Calculated properties

Ag2CuAl2 [C2/m, #12] by PET-OMat-S (machine-learned potential) -> volume 16 Å³/atom
NiC2N2S2 [P-1, #2] by r²SCAN+rVV10 -> volume 16 Å³/atom; vs experiment: NiC2N2S2 (C2/m): volume 15.96 Å³/atom (2 K, diffraction)
PtAgAu2Sn6 [P21/c, #14] by r2SCAN meta-GGA -> volume 24 Å³/atom
Ca2Cu4GaSi3 [P4mm, #99] by r2SCAN meta-GGA -> volume 16 Å³/atom
CuAu6Zn2 [C2/m, #12] by r2SCAN meta-GGA -> volume 16 Å³/atom
PdAuAl2 [P-3m1, #164] by r2SCAN meta-GGA -> volume 17 Å³/atom
Mg6CdAl [P4/mmm, #123] by OFR2 -> volume 21 Å³/atom
Sc3HfZr2Ni6 [C2/m, #12], +2% equibiaxial strain in (001) by r2SCAN meta-GGA -> volume 16 Å³/atom
Cs6AtBr5 [C2/m, #12] by r²SCAN+rVV10 -> volume 49 Å³/atom
Sn5Pb3Si2 [Imm2, #44], -4.5% equibiaxial strain in (010) by SevenNet-0 (machine-learned potential) (remark: doubtful: it relaxed to a cell whose proportions differ from the given one's by over 8%) -> volume 34 Å³/atom
SrCu2SiS4 [I-42m, #121], +1.2% equibiaxial strain in (001) by SevenNet-0 (machine-learned potential) -> volume 20 Å³/atom
CuBe5O6 [P42/mmc, #131] by r²SCAN+U -> volume 7 Å³/atom
Fe2O(AsO4) [C2/c] by r²SCAN+U -> volume 12 Å³/atom
SbICl6 [P-421m] by r²SCAN+D3(BJ) -> volume 32 Å³/atom
double perovskite cesium sodium iron chloride [Fm-3m, #225] by r2SCAN meta-GGA -> volume 28 Å³/atom; vs experiment: volume 27.64 Å³/atom (300 K, diffraction)
Fe2Co [P-3m1, #164] by r2SCAN meta-GGA -> volume 11 Å³/atom